Computed values

Calculations on monoclinic B<sub>2</sub>In<sub>2</sub>N<sub>5</sub>Sc (space group #8) with PET-MAD-S 1.6 (machine-learned potential) yield a formation energy per atom of -0.49 eV per atom.
Calculations on Sc4PS4 (space group I4/m) with r²SCAN yield a formation energy per atom of -2.06 eV per atom.
With rev-vdW-DF2, we obtain for TiNbCoNiCu2 (space group P-3m1) (2 + 2 superlattice) (remark: doubtful: it includes the strain energy of another functional's geometry) a formation energy per atom of -0.09 eV per atom.
Calculations on orthorhombic Te<sub>2</sub>Y<sub>5</sub>Zn<sub>2</sub> (space group #64) with r2SCAN+rVV10 yield a formation energy per atom of -0.89 eV per atom.
With r²SCAN, we obtain for orthorhombic Ag<sub>2</sub>Cu<sub>2</sub>EuGe<sub>4</sub>Na (space group #21) a formation energy per atom of -0.19 eV per atom.
Calculations on orthorhombic Ir<sub>3</sub>TaTi<sub>2</sub> (space group #51) with r²SCAN yield a formation energy per atom of -0.81 eV per atom.
Calculations on tetragonal SeSi<sub>2</sub>TeZr<sub>2</sub> (space group #99) with LDA+SOC (remark: doubtful: it includes the strain energy of another functional's geometry) yield a formation energy per atom of -1.03 eV per atom.
With r2SCAN+U, we obtain for triclinic CrF<sub>5</sub>In<sub>2</sub> (space group #2) a formation energy per atom of -2.46 eV per atom.
With r²SCAN, we obtain for tetragonal Ba<sub>3</sub>Lu<sub>2</sub>O<sub>6</sub> (space group #139) a formation energy per atom of -3.27 eV per atom.
With MS-B86bl, we obtain for cubic OSnTi<sub>3</sub> (space group #221) (remark: doubtful) a formation energy per atom of -1.16 eV per atom.
With r²SCAN, we obtain for monoclinic Li<sub>3</sub>Mg<sub>2</sub>O<sub>6</sub>Re (space group #12) a formation energy per atom of -2.32 eV per atom.
Calculations on cubic Ge<sub>8</sub>PdPt<sub>3</sub> (space group #221) with PBEsol yield a formation energy per atom of -0.32 eV per atom.
With r²SCAN, we obtain for half-Heusler ErAuSn (space group F-43m) a formation energy per atom of -0.96 eV per atom.
Calculations on cubic double perovskite Ba<sub>2</sub>CaO<sub>6</sub>Os with r²SCAN yield a formation energy per atom of -2.53 eV per atom.
Calculations on tetragonal GeTiTm (space group #129) with r²SCAN yield a formation energy per atom of -0.81 eV per atom.
With PBEsol, we obtain for CdSc2S4 (space group Fd-3m) a formation energy per atom of -1.60 eV per atom.
With r²SCAN, we obtain for monoclinic BaGeO<sub>4</sub>Sr (space group #11) a formation energy per atom of -2.68 eV per atom.
With PBEsol, we obtain for Fe3Sn2 (space group R-3m) a formation energy per atom of -0.05 eV per atom.
With HSE06, we obtain for tetragonal Ag<sub>2</sub>ZnZr (space group #119) (remark: doubtful: it includes the strain energy of another functional's geometry) a formation energy per atom of -0.08 eV per atom.
With r²SCAN, we obtain for HfAg3 (space group P4/nmm) a formation energy per atom of -0.03 eV per atom.
Calculations on rhombohedral O<sub>12</sub>Ra<sub>4</sub>Ru<sub>3</sub>Zr (space group #166) with r²SCAN yield a formation energy per atom of -2.38 eV per atom.
Calculations on cubic Cr<sub>3</sub>P (space group #223) with r²SCAN yield a formation energy per atom of -0.18 eV per atom. Measurements on Cr3P (I-4) find a formation enthalpy of -184 kJ/mol (at 298 K, from vapour pressures by Knudsen effusion).
With r²SCAN, we obtain for tetragonal Ag<sub>4</sub>Sc (space group #87) a formation energy per atom of -0.19 eV per atom.
With r2SCAN+rVV10, we obtain for C8H16Cl6O5Re2 (space group P-1) a formation energy per atom of -0.56 eV per atom.
Calculations on orthorhombic Mo<sub>2</sub>Nb<sub>3</sub>W<sub>3</sub> (space group #35) with HSE06 yield a formation energy per atom of -0.05 eV per atom.
With rev-vdW-DF2, we obtain for tetragonal MgSb<sub>2</sub>Si (space group #122) (remark: doubtful: it includes the strain energy of another functional's geometry) a formation energy per atom of -0.02 eV per atom.
Calculations on orthorhombic Hf<sub>3</sub>N<sub>8</sub>Ta<sub>5</sub> (space group #38) with PBEsol yield a formation energy per atom of -1.45 eV per atom.
With PET-OMat-S+D3(BJ) (machine-learned potential), we obtain for hexagonal CdLiSb (space group #186) a formation energy per atom of -0.32 eV per atom.
With r²SCAN, we obtain for rhombohedral K<sub>2</sub>O<sub>12</sub>TiW<sub>3</sub> (space group #166) a formation energy per atom of -2.51 eV per atom.
Calculations on TiVW2C4 (space group R-3m) with r²SCAN yield a formation energy per atom of -0.42 eV per atom.
With r²SCAN, we obtain for rhombohedral Bi<sub>3</sub>O<sub>6</sub>Sc (space group #148) a formation energy per atom of -1.87 eV per atom.
With r2SCAN+rVV10, we obtain for monoclinic La<sub>4</sub>PdTe<sub>3</sub> (space group #13) a formation energy per atom of -1.54 eV per atom.